Calculated properties

Within DFT-r2SCAN, Ni3RhPt2 (P4/mmm, no. 123) is found to have a reflectance at a wavelength of 450 nm of 67 %, a reflectance at a wavelength of 550 nm of 70 %, a reflectance at a wavelength of 633 nm of 72 % and a reflectance at a wavelength of 650 nm of 73 %.
Within DFT-r2SCAN, Ba3Y2P4 (C2/c, no. 15) is found to have a formation energy of -1.40 eV atom⁻¹.
Within DFT-HSE06, ScPuO5 (C2/c, no. 15) is found to have a theoretical band gap of 2.89 eV.
uzonite (As4S5) was studied in DFT-r2SCAN, where its optical dielectric constant calculated with r2SCAN equals 5.79.
Sc3Pt2Zn (P4/mmm, no. 123) was studied in LDA+SOC (remark: doubtful), where its electronic DOS in a window of about ±0.2 eV centered on the Fermi energy equals 0.566 states/eV per atom.
HfTiSi4 (Amm2, no. 38) was studied in DFT-r2SCAN (remark: metallic, and in good metals electrons carry most of the heat), where its B/G equals 1.25, its longitudinal wave speed cL equals 6.73 km/s, its shear-wave speed cs equals 4.19 km/s, its mean sound velocity vm equals 4.62 km/s, its Debye temperature θD equals 555 K and its lower limit of lattice thermal conductivity equals 1.4 W m⁻¹ K⁻¹.
Within r2SCAN+U+rVV10, NiPuBr6 (C2/m, no. 12) is found to have an electron effective mass along a direction 3° from [10−1] of 6.3 mₑ.
The point defect Cl_O in Cu2WO4 (P-1, no. 2) (2i site, fractional coordinates 0.49, 0.45, 0.66, growth regime where this defect forms most readily) was studied in r2SCAN with HSE06 band edges, where its E_form at the VBM (q = +1) equals 0.87 eV, its E_form at the VBM (q = 0) equals 2.13 eV and its E_form at the VBM (q = -1) equals 4.00 eV.
Within r2SCAN+rVV10, RbPuSnTe3 (P2_1/m, no. 11) is found to have a ΔE_hull of 24 meV/atom, a crystal binding energy relative to isolated atoms of 3.62 eV atom⁻¹, a ρ of 5.87 g/cm^3 and a formation energy per atom including spin-orbit coupling of -1.018 eV atom⁻¹.
amorphous Si58C19H16O7 at 2.292 g/cm³ was studied in r2SCAN+rVV10 (remark: a learned potential made the glass), where its isochoric specific heat capacity from harmonic phonons at 100 K equals 0.249 J/g·K, its isochoric specific heat capacity from harmonic phonons at 150 K equals 0.425 J/g·K, its isochoric specific heat capacity from harmonic phonons at 200 K equals 0.574 J/g·K, its isochoric specific heat capacity from harmonic phonons at 250 K equals 0.695 J/g·K, its isochoric specific heat capacity from harmonic phonons at 300 K equals 0.790 J/g·K and its isochoric specific heat capacity from harmonic phonons at 400 K equals 0.922 J/g·K.
Mn2Al3 (I4/mmm, no. 139) was studied in DFT-r2SCAN, where its net magnetization equals 0.00 μ_B/atom.
Zr2Be17 (R-3m, no. 166) was studied in DFT-r2SCAN, where its net magnetization equals 0.00 μ_B/atom.
The (111) surface of PdGa (P213) (ending in 3 Pd over 3 Ga) was studied in DFT-r2SCAN, where its electron work function equals 4.64 eV.
the In0.4375Al0.5625As0.0625P0.4375Sb0.5/In0.125Ga0.875P0.625Sb0.375 heterojunction, strained to InP (001) was studied in HSE06+SOC, where its ΔEc (In0.125Ga0.875P0.625Sb0.375 relative to In0.4375Al0.5625As0.0625P0.4375Sb0.5) equals -0.294 eV, its ΔEv (In0.4375Al0.5625As0.0625P0.4375Sb0.5 relative to In0.125Ga0.875P0.625Sb0.375) equals -0.184 eV, its theoretical band gap Eg of In0.4375Al0.5625As0.0625P0.4375Sb0.5 equals 1.459 eV and its theoretical band gap Eg of In0.125Ga0.875P0.625Sb0.375 equals 0.981 eV.
Within GLLB-SC, a sheet of PbFCl is found to have a me* of 0.60 mₑ.
NaNF (P2_1/c, no. 14) was studied in DFT-r2SCAN, where its ΔE_hull equals 63 meV/atom, its crystal binding energy relative to isolated atoms equals 4.16 eV atom⁻¹ and its ρ equals 2.12 g/cm^3.
Cu2Nb2O7 (P-1) was studied in r2SCAN+U, where its theoretical band gap equals 2.34 eV.
Within DFT-r2SCAN, Cu2GaAlS4 (I-42m) is found to have an absolute value of the nuclear quadrupole coupling constant of gallium of 6.31 MHz, a maximum gallium nuclear quadrupole resonance (NQR) frequency of 3.15 MHz, an EFG tensor eigenvalue Vzz for Al of 0.45 ×10²¹ V/m², an asymmetry parameter of the electric field gradient at Al of 0.00, an absolute value of the nuclear quadrupole coupling constant of aluminum of 1.61 MHz and a maximum aluminum nuclear quadrupole resonance (NQR) frequency of 0.482 MHz.
Within DFT-HSE06, MgSiAsP (P-4) (2 + 2 superlattice) is found to have a me* of 0.35 mₑ.
Within DFT-r2SCAN, the point defect O_i in MnFe4Si3 (Amm2, no. 38) is found to have a binding energy of a single interstitial O atom of 1.16 eV, a lattice volume expansion due to a single oxygen interstitial of -0.3 Å³ and a change in total magnetic moment of the cell on adding one O atom of -3.44 μ_B.
Within r2SCAN+rVV10, the (100) surface plane of Cs3AlTe3 (P2_1/c, no. 14) (top layer Cs, then CsTe, from the bulk band edges) is found to have a surface ionization potential (IP) of 3.76 eV.
Within DFT-r2SCAN, LaCu4Al6 (P-6m2, no. 187) is found to have a second-order elastic constant C11 of 180 GPa, a second-order elastic constant C12 of 71.9 GPa, a second-order elastic constant C13 of 63.5 GPa, a second-order elastic constant C33 of 205 GPa and a second-order elastic constant C44 of 78.6 GPa.
N on O's site in LaNbO4 (I41/a) was studied in DFT-HSE06 (remark: further charges may be stable), where its trap level Et − Ev (3+/2+) equals 1.55 eV, its trap depth Ec − Et (3+/2+) equals 4.23 eV, its trap level Et − Ev (2+/+) equals 2.00 eV, its trap depth Ec − Et (2+/+) equals 3.78 eV, its trap level Et − Ev (+/-) equals 2.11 eV and its trap depth Ec − Et (+/-) equals 3.67 eV.
InB3P2Sb2 (C2, no. 5) was studied in DFT (LDA), where its atomic volume equals 17.1 Å3/atom.
K3TaTe4 (Pnma, no. 62) was studied in r2SCAN+rVV10, where its ρ equals 4.35 g/cm^3, its energy above the convex hull of competing phases equals -64 meV/atom and its crystal binding energy relative to isolated atoms equals 3.58 eV atom⁻¹.
A15 Ta3Au (Pm-3n) was studied in rMS-RPBEl, where its electronic DOS in a window of about ±0.2 eV centered on the Fermi energy equals 1.454 states/eV per atom.
The (10-1) surface plane of Ta12MoO33 (C2, no. 5) (top layer O, then a half-occupied layer of Ta, a half-occupied layer of O, O (out of 3 O), a half-occupied layer of Ta, 2 O (out of 3 O), a half-occupied layer of O, a half-occupied layer of Ta and O) was studied in DFT-r2SCAN, where its energy of occupied surface states above the valence band maximum equals 0.46 eV and its mean in-plane tensile surface stress equals 2.8 N/m.
Within DFT-r2SCAN, CaFe4Si6 (I-42m, no. 121) is found to have a ΔE_hull of 164 meV/atom, a crystal binding energy relative to isolated atoms of 4.61 eV atom⁻¹ and a ρ of 4.68 g/cm^3.
Sc3Bi2Se (C2/m, no. 12) was studied in r2SCAN+rVV10, where its density of states at the Fermi energy equals 0.43 per eV per atom.
Ra(OH)Br (Pnma) was studied in DFT-r2SCAN, where its EFG tensor eigenvalue Vzz for H equals 4.62 ×10²¹ V/m², its asymmetry parameter of the electric field gradient at H equals 0.00, its absolute value of the nuclear quadrupole coupling constant of hydrogen equals 0.319 MHz, its maximum hydrogen nuclear quadrupole resonance (NQR) frequency equals 0.240 MHz, its EFG tensor eigenvalue Vzz for Br equals -2.62 ×10²¹ V/m² and its asymmetry parameter of the electric field gradient at Br equals 0.96.
Mg5Pd2AuIn2 (P4/mbm, no. 127) was studied in DFT-r2SCAN, where its unscreened Drude plasma energy equals 6.04 eV, its lowest unscreened intraband plasma energy over electric-field directions equals 5.96 eV, its ħω of the lowest plasmon equals 9.73 eV, its plasmonic quality factor −ε1/ε2 at 633 nm equals 1.9, its total solar absorptance of an opaque surface equals 16 % and its daylight transmission at 10 nm thickness equals 28 %.
beta-SnSe was studied in rev-vdW-DF2, where its atomic volume equals 26.8 Å3/atom. In the lab, SnSe (Fm-3m) shows a volume of 27.27 Å³/atom (diffraction).